VMnCoSi in F-43m, niobium on the vanadium site (Nb_V), 1 out of 8
functional: GGA-PBEsol
substitution energy E_sub: 0.60 eV

GaSi2GeC3N in Pm
functional: r²SCAN
bulk elastic modulus: 211 GPa

Cs2PdH4 in P4_2/mnm, mobile electrons
functional: HSE06+SOC
thermopower S with 1e+18 carriers/cm³ at 900 K: -730 μV K⁻¹
thermopower S with 1e+19 carriers/cm³ at 900 K: -532 μV K⁻¹
thermopower S with 1e+20 carriers/cm³ at 900 K: -336 μV K⁻¹
thermopower S with 1e+21 carriers/cm³ at 900 K: -155 μV K⁻¹

MnFe5 in Cmmm
functional: r²SCAN
reflection dip wavelength λ_dip: 460 nm
reflectivity at the dip wavelength: 46 %

CaLa2Pd4Ge3 in P-4m2
functional: r²SCAN
maximum ρλ over the transport axes: 29.5 ×10⁻¹⁶ Ω m²

Cu2MgTiS4 in I-42m, magnesium on the copper site (Mg_Cu)
functional: r²SCAN with HSE06 band edges
remark: further charges may be stable
(+/0) charge transition level above the VBM: 1.68 eV
(+/0) charge transition level below the CBM: 0.27 eV

ordered Mg0.75Hg0.25S (100) surface in Pmn2_1, Mg2S2-terminated, with MgHgS2 beneath, from the bulk band edges
functional: HSE
surface IP: 6.91 eV

CuSb2 in P-3m1
functional: r²SCAN+rVV10
real relative permittivity (n² − k²) at 633 nm: -30
Im(ε) at 633 nm: 27

Zr15WO32 in I-42m
functional: PBE0
remark: the magnetic order is undecided
magnetic moment per atom: 0.04 μB/atom

Ba2Pt3Zn5 in Ibam
functional: r²SCAN
real relative permittivity (n² − k²) at 633 nm: -7.1
Im(ε) at 633 nm: 17

Pd12Ag3Ge in P4/mmm
functional: r²SCAN
E_form: -0.10 eV atom⁻¹

ZrTi3Pt4In2Sb2 in C2
functional: r²SCAN0
calculated direct band gap: 2.059 eV

K2Mg3Te4 in Cm
functional: r²SCAN+rVV10
shear modulus: 10 GPa
elastic modulus: 25 GPa

L10 TiRh, -3% [001] uniaxial strain
functional: r²SCAN
V/N: 14.7 Å³/atom
measured: unstrained TiRh (P4/mmm): volume 14.60 Å³/atom (diffraction)

Na2CaFeCl6 in P1
functional: r²SCAN+U shifted to the HSE06 gap
direct absorption edge (α = 1 μm⁻¹): 5.28 eV
calculated energy difference ΔE (absorption onset minus band gap): 1.30 eV
direct absorption edge (α = 10 μm⁻¹): 5.52 eV
direct contribution to the absorption coefficient at 589 nm: 0.00 per μm
maximum theoretical PV efficiency for a 0.5-micrometer-thick absorber (direct absorption only): 0.0 %

Cs3AgPb4 in Pmmn
functional: r²SCAN
hull distance: 0.0 meV per atom
cohesive energy: 2.36 eV atom⁻¹
ρ_calc: 6.01 g/cm3
formation energy per atom including spin-orbit coupling: -0.357 eV atom⁻¹

Li3N in Pm-3m
functional: r²SCAN
lowest zone-center optical phonon frequency (negative if imaginary): 265.3 cm-1

Ca2PdZn2 in Immm
functional: r²SCAN
critical temperature for superconductivity with Coulomb parameter μ* = 0.10: 0.64 K
critical temperature for superconductivity with Coulomb parameter μ* = 0.16: 0.11 K

polar orthorhombic HfO2, V_O-mediated F_O diffusion, q = +3
functional: r²SCAN
remark: The guest and the vacancy have formal charges of one sign, so they may repel, and be kept together only by the definition; this method missed its lab check
ΔEm ([0 0 1] direction): 0.61 eV

PbSe2 in P-3m1
functional: HSE06+D3
calculated energy gap: 0.00 eV

LiZn2AlS4 in Pc
functional: HSE
calculated energy gap: 4.19 eV

TiRhPdIn in I-4m2
functional: r²SCAN
real relative permittivity (n² − k²) at 633 nm: 9.5
Im(ε) at 633 nm: 24

CeAu4Si2 in Cmmm
functional: r²SCAN
magnitude of the Ce spin magnetic moment with spin-orbit coupling: 0.96 Bohr magnetons
total spin mag. moment incl. SO coupling: 1.01 μB per formula unit

Cs3RbPb5Po(CO3)4F4 in R3m
functional: HSE06 with spin-orbit coupling
bandgap calculated using HSE06 with SOC: 1.00 eV
spin splitting at the top of the valence band with the HSE06 hybrid functional: 1059 meV
valence-band-edge valley splitting calculated with HSE06: 1059 meV

HI2 in C2/m
functional: r²SCAN+rVV10
DOS at the Fermi level (SOC included): 0.17 per eV per atom

rock-salt ZrC in Fm-3m
functional: OFR2
bulk elastic modulus: 231 GPa
measured: bulk modulus 223.1 GPa (rock salt, single crystal, from stiffness constants)

Hf3Nb3Al2 in Pmmm
functional: r²SCAN
bulk elastic modulus: 136 GPa

TlSe-type InGaSe2 in I4/mcm, holes
functional: HSE06+SOC
(PF/τ)_max (300 K): 8.5 ×10¹⁰ W/(m K² s)
(PF/τ)_max (600 K): 18 ×10¹⁰ W/(m K² s)
(PF/τ)_max (900 K): 26 ×10¹⁰ W/(m K² s)

Sc3ZrCo in C2/m
functional: r²SCAN
V/N: 21.9 Å³/atom

MgAl2O4 in P213
functional: r²SCAN
E_form: -3.22 eV atom⁻¹
measured: MgAl2O4 (spinel, Fd-3m): formation enthalpy -2288 kJ/mol (298 K)

Ni5AsTe2 in I4/mmm
functional: rVV10
lowest zone-center optical phonon frequency (negative if imaginary): 68.62 cm-1

BaAu2GeS4 in C2221, at 600 K
functional: r²SCAN
cubic-to-harmonic force ratio in percent at classical thermal displacements: 27
four-phonon percentage of the total scattering rate of heat-carrying phonons: 21
coherence contribution to lattice thermal conductivity in percent: 25